Calculated properties

rhombohedral LiNbTeO6 (space group #146) by r2SCAN shifted to the HSE06 gap → direct absorption onset at α = 1 μm⁻¹ 4.32 eV, computed onset energy in excess of the band gap Eg 0.39 eV, direct absorption onset at α = 10 μm⁻¹ 4.79 eV, direct absorption coefficient at 589 nm 0.00 per μm, theoretical maximum power conversion efficiency of a 0.5 μm thick solar cell from direct absorption 0.0 %
cubic IrAs3 (space group #204) by PBE0 → V/N 19.0 Å³/atom [measured: volume 18.97 Å³/atom (diffraction)]
tetragonal LaIrPdGa2 (space group #129), (100) surface, 8.5 Å thin film by MS0 (remark: doubtful: it includes the strain energy of another functional's geometry) → specific surface energy 1.22 J/m2
orthorhombic Ba4CuAg3 (space group #25) by DFT-r2SCAN → shortest Cu–Ag distance 2.81 angstrom, smallest silver–silver separation d_min 2.94 angstrom, shortest Ba–Cu distance 3.33 angstrom, shortest Ba–Ag distance 3.36 angstrom
ZnInGaO4 (space group R3m) by DFT-r2SCAN → compressive thermal stress along a per unit temperature rise in a fixed cell at room temperature 3.3 MPa/K, thermal pressure slope ∂Pth/∂T along b at room temperature 3.3 MPa/K, thermal pressure coefficient along the c axis at room temperature 2.9 MPa/K
monoclinic La3ScSb4 (space group #13) by r2SCAN+rVV10 → formation enthalpy -1.37 eV atom⁻¹
rhombohedral Pb7TeO13 (space group #160) by DFT-r2SCAN → energy above the ground-state hull 0.0 meV/atom, cohesive energy (E_coh) 3.97 eV atom⁻¹, ρ 9.17 g/cc, SOC-corrected formation energy -1.066 eV atom⁻¹
cubic Fr2TlInBr6 (space group #225) by DFT-PBEsol → one-third of the trace of the high-frequency dielectric tensor 4.346, n∞ (orientational average) 2.085, ne − no 0.000
monoclinic Mg2Ag2In (space group #15) by DFT-r2SCAN → optical dielectric constant (real part, 633 nm) -13, imaginary part of the relative permittivity at 633 nm 29
purple plague (AuAl2) by r2SCAN+D4 → incompressibility 123 GPa
trigonal ScInAlN3 (space group #156), external pressure of 8 GPa by DFT-PBEsol → computed band gap Eg 1.62 eV
orthorhombic CoNi5Si3 (space group #38), double counting: fixed, bands: r2scan, kelvin: 600 by r2SCAN+DMFT at 600 K with a fixed double counting, paramagnetic → charge gap of the paramagnetic DMFT solution 0.0 eV, Sommerfeld coefficient γ per formula unit from DMFT 7.5 mJ/(mol K²), maximum persistent local magnetic moment along one axis in the paramagnetic state (DMFT) 0.16 Bohr magnetons, largest instantaneous local magnetic moment along one axis from DMFT 1.34 Bohr magnetons
trigonal AlGeTe3 (space group #162), (0001) surface by r2SCAN+rVV10 → E_vac − E_VBM 5.56 eV
zeta-CoZn13, (100) surface, outermost layer Zn, subsurface 2 Zn by DFT-r2SCAN → surface relaxation Δz of the outer Zn atoms (relative to the slab center, outward positive) -0.26 angstrom
monoclinic MnPd2F8 (space group #15) by r2SCAN+U → energy above the ground-state hull 113 meV/atom, ρ 4.57 g/cc
orthorhombic NiBi3 (space group #62) by r2SCAN+rVV10 → bulk resistivity times mean free path along the axis where the product is largest 37.9 ×10⁻¹⁶ Ω m²
tetragonal Hf5PtZn4 (space group #123) by DFT-r2SCAN → optical dielectric constant (real part, 633 nm) 1.1, imaginary part of the relative permittivity at 633 nm 25
monoclinic CaLaCrVO6 (space group #7) by r2SCAN+U → hole effective mass perpendicular to the bc plane 17 mₑ, hole effective mass along b 18 mₑ, mh* along c 19 mₑ
cubic LiPd7 (space group #225) by DFT-r2SCAN → elastic constant C11 206 GPa, elastic constant C12 138 GPa, elastic constant C44 84.0 GPa
orthorhombic CdAlSbSe (space group #31), temperature: 600, bands: hse06, carriers: holes, doping: 19 by perturbation theory (r2SCAN) → ε∞ (AMSET input) 8.2
film of Mg2Si(110) on Dy2O3(110) by r2SCAN+rVV10 with HSE06 band edges (remark: 4f levels left out) → valence band offset Ev(film) − Ev(substrate) 4.09 eV, conduction band offset Ec(film) − Ec(substrate) -0.86 eV
rhombohedral Cs3Tl3PbBr8 (space group #166) by r2SCAN+rVV10 → energy above the ground-state hull 57 meV/atom, cohesive energy (E_coh) 3.00 eV atom⁻¹, ρ 4.79 g/cc, SOC-corrected formation energy -1.317 eV atom⁻¹
BaSrAgZn (space group F-43m) by DFT-r2SCAN → absorptive part of the interband relative permittivity at 0.5 eV 78, absorptive part of the interband relative permittivity at 0.75 eV 31, absorptive part of the interband relative permittivity at 1 eV 13, absorptive part of the interband relative permittivity at 1.25 eV 8.9, absorptive part of the interband relative permittivity at 1.5 eV 7.8, absorptive part of the interband relative permittivity at 2 eV 6.6
SrTe2 (space group I4/mcm), holes by HSE06 with spin–orbit coupling → Seebeck coefficient S at room temperature and doping concentration 1e+18 cm⁻³ 390 μV K⁻¹, Seebeck coefficient S at room temperature and doping concentration 1e+19 cm⁻³ 201 μV K⁻¹, Seebeck coefficient S at room temperature and doping concentration 1e+20 cm⁻³ 64 μV K⁻¹
monoclinic Y4AsC2Se (space group #10) by PET-MAD-S 1.6 (machine-learned potential) → incompressibility 92 GPa
NpCoPt (space group Imma) by DFT-r2SCAN → largest site-resolved magnetic moment 3.85 Bohr magnetons, Js 0.65 T, absolute value of the spin polarization at EF 83 %, E(lowest non-FM order) − E(FM) -52 meV per magnetic atom
SrHgCd (space group P-6m2) by DFT-r2SCAN → V/N 29.0 Å³/atom
monoclinic PdPt5 (space group #12), external pressure of 2.5 GPa by EAM (force field) → V/N 14.8 Å³/atom
Zr2Rh3Sn2 (space group R3m) by DFT-r2SCAN → N(EF) with SOC 0.52 per eV per atom
α-Al2O3, substitutional Y impurity at the Al site adjacent to a substitutional La impurity at the Al site by DFT-HSE06 (remark: some electrons of La_Al–Y_Al(-2) may be the host's own) → net spin moment at charge -2 0 Bohr magnetons
orthorhombic NaNiUS3 (space group #63) by DFT-r2SCAN → density of states at the Fermi energy 0.29 per eV per atom
monoclinic Pd8InGa2 (space group #12) by DFT-r2SCAN → formation enthalpy -0.51 eV atom⁻¹